Computed values

- HfZrCO (No. 123): DFT (r2SCAN) lowest zone-center optical phonon frequency (negative if imaginary) 160.7 1/cm, average linear thermal expansion coefficient at room temperature 8.922 ppm/°C, basal-plane linear expansion coefficient α⊥ at room temperature 10.56 ppm/°C, CTE ∥ c at room temperature 5.637 ppm/°C, Grüneisen parameter at room temperature 2.298, Cp at room temperature 83.96 J/(mol K)
- Tl2GaF8 (No. 12): DFT (r2SCAN) formation energy relative to the convex hull 66 meV/atom, E_coh per atom 3.55 eV per atom, DOS at the Fermi level 0.11 per eV per atom, band value of the electronic specific heat coefficient 2.8 mJ/(mol K²), volumetric mass density 7.13 g cm⁻³, energy of formation including the spin-orbit interaction -2.249 eV per atom
- Mn3Rh, (111) slab, around 8 angstroms thick, outermost manganese swapped out for iron: PBEsol+DMFT linear specific heat coefficient γ 52.64 mJ/(mol K²)
- Ti2RhPtAl2 (No. 187): DFT (r2SCAN) formation energy relative to the convex hull 48 meV/atom, E_coh per atom 5.51 eV per atom, DOS at the Fermi level 0.59 per eV per atom, band value of the electronic specific heat coefficient 8.34 mJ/(mol K²), volumetric mass density 8.27 g cm⁻³, energy of formation including the spin-orbit interaction -0.894 eV per atom
- Fe4P3 (No. 12): DFT (r2SCAN) formation energy relative to the convex hull 64 meV/atom, E_coh per atom 4.45 eV per atom, DOS at the Fermi level 0.34 per eV per atom, band value of the electronic specific heat coefficient 5.60 mJ/(mol K²), volumetric mass density 6.42 g cm⁻³
- amorphous 85.7SiO2-14.3P2O5 (mol%): r²SCAN+rVV10 (remark: a learned potential made the glass) phonon entropy at room temperature 1.73 k_B per atom, ZPVE 106 meV/atom
- 2H-VTe2 (No. 194), constrained to the TaTe2 lattice: PBEsol+DMFT linear specific heat coefficient γ 22.785 mJ/(mol K²)
- Ba2Ni5Ga4 (No. 69): DFT (r2SCAN) formation energy relative to the convex hull 75 meV/atom, E_coh per atom 3.83 eV per atom, DOS at the Fermi level 0.56 per eV per atom, band value of the electronic specific heat coefficient 14.5 mJ/(mol K²), volumetric mass density 6.99 g cm⁻³
- Hf2CoNi6 (C2/m), (001) surface, 5.9 Å film: PBEsol+DMFT linear specific heat coefficient γ 52.092 mJ/(mol K²)
- BaCu4Ga4 (No. 87): DFT (r2SCAN) formation energy relative to the convex hull 79 meV/atom, E_coh per atom 3.43 eV per atom, DOS at the Fermi level 0.17 per eV per atom, band value of the electronic specific heat coefficient 3.60 mJ/(mol K²), volumetric mass density 6.83 g cm⁻³
- TiSnTe4 (No. 36): PBEsol+DMFT linear specific heat coefficient γ 0.894 mJ/(mol K²)
- monoclinic Sr2SiO4: r²SCAN, quasi-harmonic to first order, at constant pressure, with the electrons' part, if any constant-pressure heat capacity Cp at room temperature computed with the r2SCAN functional 133.0 J/(mol K); vs experimental value: heat capacity = 134.3 J/(mol K) (298.15 K, evaluated compilation)
- Al2Mo3O12 (Pbcn): DFT (r2SCAN) constant-volume heat capacity (Cv, 50 K) 48 J/(mol K), constant-volume heat capacity (Cv, 100 K) 126 J/(mol K), constant-volume heat capacity (Cv, 200 K) 238 J/(mol K), constant-volume heat capacity (Cv, 298 K) 299 J/(mol K), constant-volume heat capacity (Cv, 600 K) 377 J/(mol K), constant-volume heat capacity (Cv, 1000 K) 405 J/(mol K)
- Hf6IrIn2 (No. 189): DFT (r2SCAN) formation energy relative to the convex hull 7 meV/atom, E_coh per atom 5.98 eV per atom, DOS at the Fermi level 0.87 per eV per atom, band value of the electronic specific heat coefficient 18.45 mJ/(mol K²), volumetric mass density 12.9 g cm⁻³, energy of formation including the spin-orbit interaction -0.417 eV per atom
- NbNi2P2 (No. 164): DFT (r2SCAN) formation energy relative to the convex hull 6 meV/atom, E_coh per atom 5.26 eV per atom, DOS at the Fermi level 0.60 per eV per atom, band value of the electronic specific heat coefficient 7.10 mJ/(mol K²), volumetric mass density 6.71 g cm⁻³
- Rh3PbH (No. 221): DFT (r2SCAN) formation energy relative to the convex hull 0.0 meV/atom, E_coh per atom 4.38 eV per atom, DOS at the Fermi level 0.52 per eV per atom, band value of the electronic specific heat coefficient 6.15 mJ/(mol K²), volumetric mass density 13.14 g cm⁻³, energy of formation including the spin-orbit interaction -0.064 eV per atom